Simulation summary

Calculations on the (100) surface of Cs2NiH4 (space group I4/mmm) (9.1 Å film) with HSE yield a computed direct band gap of 2.665 eV. With LDA, we obtain for BiIr₂Ti₂Sb (space group P4̄m2) (lattice fixed to that of Hf₂Ir₂BiSb) a computed direct band gap of 0.721 eV. Calculations on orthorhombic copper zinc silicon sulfide (uniaxial [001] strain of +2.25%, laterally clamped) with evGW0@r²SCAN yield a computed direct band gap of 2.346 eV. Measurements on unstrained Cu2ZnSiS4 (wurtz-stannite, Pmn21) find a smallest direct gap of 3.39 eV (single crystal, E perpendicular to c, extrapolated to 0 K, piezoreflectance). Calculations on Cu4ZnCdSn2S8 (space group C2) (+2% biaxial strain in the (001) plane, other dimensions held) with HSE yield a computed direct band gap of 1.289 eV, a strain energy of 7.777 meV per atom and a mean in-plane normal stress in the tension-positive convention of 2.915 GPa. With TM, we obtain for ZnAg₂SiS₂Te₂ (space group C2) a computed direct band gap of 1.135 eV. With r²SCAN+SOC, we obtain for HgSnS₂ (space group P3m1) (remark: doubtful: it relaxed to a cell whose proportions differ from the given one's by over 8%) a computed direct band gap of 0.993 eV. Calculations on TaS₂H (space group R3m) with rVV10 yield a computed direct band gap of 2.013 eV. With r²SCAN+D3(BJ)-ATM, we obtain for Nb₂ScK₃O₈ (space group P3̄m1) (lattice fixed to that of K₃LuNb₂O₈) a computed direct band gap of 4.571 eV. With DD-r²SCANH, we obtain for ZnPbTe₂ (space group R3m) ((0001) biaxial strain, ε = +1%) a computed direct band gap of 1.374 eV. Calculations on ZnBeS₂ (space group R3m) ((0001) biaxial strain, ε = -0.8%) with HSE yield a computed direct band gap of 4.497 eV. With DD-RSH-CAM, we obtain for PN₂Br₅ (space group P1) a computed direct band gap of 3.616 eV. Calculations on ZnBa₂SeO₆ (space group Fm3̄m) with HSE yield a computed direct band gap of 1.461 eV, a polycrystalline shear modulus in the Voigt-Reuss-Hill approximation of 51.28 GPa, a Hill-averaged Young's modulus of 136.3 GPa, an elastic stiffness constant C11 of 156.6 GPa, an elastic stiffness constant C12 of 121.5 GPa and an elastic stiffness constant C44 of 101.2 GPa. Calculations on AlSiS (space group R3̄m) (+1.5% biaxial strain parallel to (0001), zero out-of-plane strain) with DD-PBE0 yield a computed direct band gap of 2.202 eV. Calculations on Al₂CdZnI₈ (space group P1) with HSE06+D3(BJ) yield a computed direct band gap of 3.451 eV, a polycrystalline shear modulus in the Voigt-Reuss-Hill approximation of 8.14 GPa, a Hill-averaged Young's modulus of 20.11 GPa and a Voigt-Reuss-Hill Poisson ratio ν_VRH of 0.236. With r²SCAN, we obtain for Rb3VO4 (space group I-42m) a computed direct band gap of 3.873 eV. With HSE, we obtain for BaCdTiSe4 (space group P4/nbm) (on the lattice of BaZnTiSe4) a computed direct band gap of 2.740 eV. Calculations on BiScCd₂O₆ (space group R3) with GGA-PBEsol yield a computed direct band gap of 1.091 eV. Calculations on zinc-blende Sn₀.₅Ge₀.₅ ((001) biaxial strain, ε = +1.5%) with HSE (remark: doubtful) yield a computed direct band gap of 0.203 eV. Calculations on IrSF (space group P3m1) with GW (G0W0 from r²SCAN) yield a computed direct band gap of 3.076 eV. Calculations on SrLaZnNbO6 (space group P1) with LDA yield a computed direct band gap of 3.155 eV. With r²SCAN, we obtain for Rb2KInBr4 (space group P2/m) (+2% uniaxial strain along [001], other dimensions held) a computed direct band gap of 3.547 eV. With EV93, we obtain for Hg₂AgBSe₄ (space group I4̄) a computed direct band gap of 0.208 eV. With HSE, we obtain for Ti3Pt4Bi4 (space group I-42m) (+2% biaxial strain in the (100) plane) a computed direct band gap of 1.464 eV, a strain energy of 7.355 meV per atom and a mean in-plane normal stress in the tension-positive convention of 2.687 GPa. With HSEsol, we obtain for Cs₂PoI₆ (space group I4/m) ((001) biaxial strain, ε = +1.5%) a computed direct band gap of 2.504 eV. With DD-RSH-CAM, we obtain for PdV₂BaO₈ (space group P3̄) ((112̄0) biaxial strain, ε = -2%) a computed direct band gap of 4.538 eV. Calculations on Pb2ZrSnO6 (space group Pm) (+1.5% biaxial strain in the (001) plane, other dimensions held) with HSE06@PBE yield a computed direct band gap of 3.603 eV. Calculations on Cd₂PbTe₃ (space group Pmn2₁) with HSE12s yield a computed direct band gap of 1.958 eV. Calculations on chlorotrifluoromethane (CClF₃) (space group Cmc2₁) (at 2 gigapascals) with HSE12 yield a computed direct band gap of 9.312 eV. Calculations on wurtzite ZnS (space group P63mc) (+6.75% shear strain between [1-100] and [0001]) with r²SCAN yield a computed direct band gap of 2.649 eV. As measured, unstrained ZnS (P63mc) has a band gap of 3.87 eV. Calculations on AlGa₃PAs₃ (space group P3m1) (+2% biaxial strain parallel to (101̄0), zero out-of-plane strain) with HSE yield a computed direct band gap of 1.498 eV. With r²SCAN, we obtain for RuTaP (space group F4̄3m) a computed direct band gap of 1.855 eV. With HSE06+D3, we obtain for ZrAs2O6F2 (space group P-3m1) (on the lattice of ZrP2O6F2) a computed direct band gap of 6.234 eV.